First-principles data

With DFT (r2SCAN), we obtain for EuPaO4 in R-3m, rhombohedral an electron effective mass m* of 8.70 mₑ.

Calculations on In3SbO7 in Cmcm, orthorhombic with hybrid DFT (HSE06) yield a theoretical Eg of 2.27 eV.

Calculations on KInO in C2/m, monoclinic with r2SCAN+rVV10 yield a ΔHf of -1.29 eV per atom.

With hybrid DFT (HSE06), we obtain for RaTcH9 in P63/mmc, hexagonal a theoretical Eg of 4.80 eV.

With hybrid DFT (HSE06), we obtain for Cu8Sn3 in C2/m, monoclinic an average DOS within approximately ±0.4 eV of the Fermi level of 0.250 states/eV per atom.

Calculations on C13H11Br2NO in P-1, triclinic with r2SCAN+rVV10 yield a number of electrons in occupied 2p states per C atom of 2.7, a centre of gravity of the occupied C 2p states with respect to the top of the valence band of -5.34 eV, a number of electrons in occupied 1s states per H atom of 0.6, a centre of gravity of the occupied H 1s states with respect to the top of the valence band of -6.20 eV, a number of electrons in occupied 2p states per O atom of 5.0 and a centre of gravity of the occupied O 2p states with respect to the top of the valence band of -3.55 eV.

With hybrid DFT (HSE06), we obtain for Tl2YUSe4 in P2/m, monoclinic a theoretical smallest direct band-gap energy Eg,dir of 1.01 eV.

With a thermal average over PBEsol's bands (fitted to HSE06's), we obtain for sodium tetrachloroindate (NaInCl4) in P2/c, monoclinic (carriers: electrons) a m*_cond (electrons, HSE06 bands) of 0.553 mₑ.

With DFT (r2SCAN), we obtain for Sc6ZrS8 in Fm-3m, cubic a shear modulus G of 59 GPa and a Young's modulus of elasticity of 147 GPa.

With DFT (r2SCAN), we obtain for Sc3Ni2Ga9 in Immm, orthorhombic a Sc 3d partial density of states at the Fermi level per eV per Sc atom of 0.73, a Ni 3d partial density of states at the Fermi level per eV per Ni atom of 0.35, a Ga 4s partial density of states at the Fermi level per eV per Ga atom of 0.033 and a Ga 4p partial density of states at the Fermi level per eV per Ga atom of 0.15.

With PET-OMat-S (machine-learned potential), we obtain for TaNb3Rh4In2 in Amm2 a ΔHf of -0.37 eV per atom.

Calculations on kesterite CZTSe (sheared by +3% between the [110] and [001] axes) with DFT (r2SCAN) yield a lowest zone-centre optic mode frequency (negative when imaginary) of 60.86 cm⁻¹.

Calculations on AsS in Pbcn with r2SCAN+rVV10 yield a shear modulus G of 15.9 GPa, a Young's modulus of elasticity of 39.1 GPa, a Poisson's ratio of 0.23, a mass density of 3.98 g/cm^3, a modulus of hydrostatic compression of 22.3 GPa and a universal anisotropy factor AU of 2.7. In experiments on AsS (P21/c), the bulk modulus is 10.5 GPa (single crystal, hydrostatic single-crystal X-ray diffraction to 5.4 GPa). In experiments on AsS (pararealgar, P21/c), the density is 3.52 g/cm³.

Calculations on CuAlF6 in R-3, rhombohedral with DFT (r2SCAN) yield a hole effective mass mh* in the (001) plane of 7.8 mₑ and a hole eff. mass (c direction) of 7.5 mₑ.

Calculations on Au2RuO5 in C2/m with DFT (r2SCAN) yield a mass density of 8.24 g/cm^3, an energy relative to competing phases of 199 meV/atom and a cohesive energy per atom of 3.76 eV per atom.

Calculations on La replacing Al in Al42.86O42.86N14.29 glass (average over sites) with hybrid DFT (HSE06) (remark: this method missed its lab check in oxides; a learned potential made the glass; only 2 of 6 sites gave a value) yield a vertical charge transition level above the VBM, charge 0 to +1 of -0.24 eV, a vertical CTL (0 → +1) depth from the CBM of 4.87 eV, a vertical charge transition level above the VBM, charge -1 to 0 of 3.72 eV and a vertical CTL (-1 → 0) depth from the CBM of 1.00 eV.

Calculations on CaHfIr2Al in I-4m2 with DFT (PBEsol) yield a volume per atom of 19.6 A^3/atom.

With DFT (r2SCAN), we obtain for the random-alloy phase of La3Nb0.5Sb0.5O7 in Cmcm, orthorhombic (remark: The cell didn't keep the structure that is given, since the atoms of one kind of site moved 0.12 Å together, so its values are those of a distorted form) a volume per atom of 15.1 A^3/atom.

With DFT (r2SCAN), we obtain for PtAg5 in Cm a Pt 5d partial density of states at the Fermi level per eV per Pt atom of 0.40 and an Ag 4d partial density of states at the Fermi level per eV per Ag atom of 0.050.

Calculations on germanium diselenide (GeSe2) in Ibam, orthorhombic with r2SCAN+D4 yield a volume per atom of 29.6 A^3/atom.

With DFT (r2SCAN), we obtain for the (010) surface of Sr2Fe(CN)2 in Ibam (no spin) a surface energy per unit area of 0.64 J/m2.

Calculations on amorphous Sn8Se92 with r2SCAN+rVV10 (remark: a learned potential made the glass; its conductivities tend to be high) yield an amorphous limit of thermal conductivity (Cahill–Pohl) at 300 K of 0.23 W/(m·K), a Cahill minimum lattice thermal conductivity κ_min at high temperature of 0.24 W/(m·K), a longitudinal elastic wave speed of 2.03 km s⁻¹ and a transverse elastic wave velocity of 1.09 km s⁻¹.

Calculations on YCu5(10-10) deposited on calcium carbonate (10-14) with r2SCAN+rVV10 (remark: this method failed a lab check: work of separation) yield an interface separation energy of 1.29 J/m2.

Calculations on PuGe2 in C2/c (+2.25% uniaxial strain along [001]) with DFT (r2SCAN) yield a total magnetic moment per atom of 0.00 μB/atom.